Crystal & Space group & System & Functional & Calculated bandgap energy [eV] & expt. \\
\hline
Co2NiAl2 & I4mm & - & DFT-PBEsol & 0.00 & - \\
NaYSeTe & I2$_1$2$_1$2$_1$ & (001) biaxial strain, ε = -0.8% & HSEsol & 3.09 & - \\
U$_2$S$_3$I$_2$ & C2/m & - & DFT-HSE06 & 1.02 & - \\
LiYTe$_2$ & P$\bar{3}$m1 & - & DFT-HSE06 & 1.62 & - \\
Ni$_2$W$_2$Si$_3$Ge & P4mm & +1.5% [100]/[001] shear strain & DFT-HSE06 & 0.00 & - \\
SrGa2(SeO3)4 & P-1 & - & DFT-HSE06 & 5.69 & - \\
Ga4Al2N3As3 & P-4m2 & - & DFT-r2SCAN & 0.00 & - \\
BaMgAl$_2$Ga & F222 & - & DFT (LDA) & 0.00 & - \\
MgNbCo2 & Fm-3m & - & DFT-r2SCAN & 0.00 & - \\
9R Li & R-3m & - & vdW-DF & 0.00 & band gap = 0 eV (a metal, no gap) \\
NiAs-type magnesium monosulfide & - & - & DFT-HSE06 & 4.46 & - \\
Cs2CuNbSe4 & Fddd & - & DFT-HSE06 & 2.54 & - \\
CsK$_3$As$_2$O$_5$ & Cm & - & DFT-HSE06 & 4.33 & - \\
tetragonal BaCu3AuTe2 & P4/nmm & - & DFT-PBEsol & 0.00 & - \\
Pt$_2$SnSb & P$\bar{6}$m2 & - & DFT-r2SCAN & 0.00 & - \\
Ni$_2$AgAl$_3$ & P4/mmm & (110)-oriented surface, film thickness 8.1 Å & DFT-HSE06 & 0.00 & - \\
AuIrF$_6$ & P$\bar{1}$ & - & DFT-HSE06 & 1.77 & - \\
BeZr$_6$Cl$_{12}$ & P$\bar{1}$ & - & DFT-HSE06 & 1.69 & - \\
Ba$_x$Sr$_{1-x}$O (x = 0.492) & Fm$\bar{3}$m & statistically disordered mixed crystal & DFT-HSE06 & 3.84 & - \\
RbSrIrCl$_6$ & P312 & - & DFT-HSE06 & 3.77 & - \\
CsAg$_3$SeS & P3m1 & - & DFT-HSE06 & 2.74 & - \\
LaMoNAs & P4/nmm & - & DFT-PBEsol & 0.00 & - \\
Sc$_3$GeSe$_2$ & Immm & [100] axis strained uniaxially by +1.5% & HSE12 & 0.00 & - \\
LaHf$_2$Fe$_9$ & R$\bar{3}$m & - & DFT-r2SCAN & 0.00 & - \\